Calculated properties

## C6H16Br4Cu2N2 in P21/c
r²SCAN+rVV10 results
single-crystal elastic constant C46: -2.8 GPa

## Ni₄ScHfSi₄ in Cmmm
DFT-PBEsol results
E_form: -0.8 eV atom⁻¹

## ZrMg₆O₈ in Fm-3m, Zr antisite on the Mg site (ZrMg), optimal growth conditions for forming the defect
r²SCAN with HSE06 band edges results
remark: The perfect crystal gains by a distortion that a defect or a carrier set off in another calculation, so it is probably unstable at 0 K, and these numbers are for the undistorted form
formation energy with the Fermi level at midgap: -1.13 eV

## KHg(SCN)3 in P21/m
DFT-r2SCAN results
remark: has imaginary modes; without LO-TO splitting
highest Γ-point phonon frequency: 2175 cm⁻¹

## C15 Rh₂Sr, (110) facet, half a plane of Rh termination above SrRh
DFT-r2SCAN results
outward relaxation of surface Rh atoms relative to the slab center: -0.22 angstrom

## P63/mmc Hf(10-11) on Pna21 BiInO3(100), fit 2
r²SCAN+rVV10 results
remark: this method failed a lab check: work of separation
work per unit area to separate the interface into two free surfaces: 4.62 J/m^2

## ZnMg₃Y in P2₁/m
DFT-r2SCAN results
single-crystal elastic constant C11: 85.2 GPa
single-crystal elastic constant C12: 43.6 GPa
single-crystal elastic constant C13: 19.5 GPa
single-crystal elastic constant C22: 51.4 GPa
single-crystal elastic constant C23: 44.3 GPa
single-crystal elastic constant C33: 84.4 GPa

## Ba₂GeTe₂F₂ in P-4m2
DFT-r2SCAN results
lowest q = 0 optical phonon frequency ν_opt (minus sign if imaginary): 32.94 cm⁻¹

## ZnSe in P4/nmm
optB86b-vdW results
atomic volume: 22 Å³/atom
experiment: ZnSe (F-43m): volume = 22.55 Å³/atom (diffraction)

## bixbyite indium oxide, F–Si defect pair (FO–SiIn)
DFT-r2SCAN results
E(d = 3.83 Å) − E(nearest pair) for q = +2 (lowest found): 0.64 eV
E(d = 4.03 Å) − E(nearest pair) for q = +2 (lowest found): 0.68 eV
E(d = 4.28 Å) − E(nearest pair) for q = +2 (lowest found): 0.58 eV
E(d = 4.3 Å) − E(nearest pair) for q = +2 (lowest found): 0.57 eV
E(d = 4.31 Å) − E(nearest pair) for q = +2 (lowest found): 0.59 eV
E(d = 4.34 Å) − E(nearest pair) for q = +2 (lowest found): 0.86 eV

## Y₂CN₂O₂ in P-3m1
DFT-r2SCAN results
a-axis lattice constant: 3.707 angstrom
c: 8.188 angstrom
density: 4.258 g/cm3
mean NN distance: 1.798 angstrom
shortest bond length from C to its first coordination sphere: 1.229 angstrom
distance from C to its farthest first-shell neighbor: 1.229 angstrom

## Sr₂AgLi₂NaS₄ in Cm
DFT-r2SCAN results
E_form: -1.6 eV atom⁻¹